DFT results

[DFT-r2SCAN] ReGe2 (rhenium germanide) (No. 12): magnetic moment = 0.0 μB per atom
[DFT-HSE06] LuAcS3 (Pnma): theoretical band gap = 1.5 eV
[MACE-MPA-0 (machine-learned potential)] TiSiO4 (No. 119): lowest optical phonon at the zone centre (negative if imaginary) = -58.01 cm⁻¹
[r²SCAN+rVV10] NbIrSi (niobium iridium silicide) (No. 216): volume = 17 Å³ per atom; vs experimental value: NbIrSi (Pnma): volume = 14.76 Å³/atom (diffraction)
[a learned potential, quasi-harmonic to first order, on a structure that the potential relaxed and DFT didn't] YNiSi (yttrium nickel silicide) (No. 62): thermal expansion along c at 300 K by a learned potential = 10.3 10⁻⁶/K
[r²SCAN+rVV10] MgFeGe (magnesium iron germanide) (No. 129): volume = 16 Å³ per atom
[r²SCANh] KTi2(BO3)3 (No. 176): magnetic moment = 0.0 μB per atom
[DFT-r2SCAN] Ti-Fe compound TiFe (No. 221): density = 6.79 g/cm³, energy above competing phases = -63 meV/atom, cohesive energy = 4.90 eV/atom, states at Fermi level = 0.19 per eV per atom; vs experimental value: density = 6.5 g/cm³ (298 K, as-cast)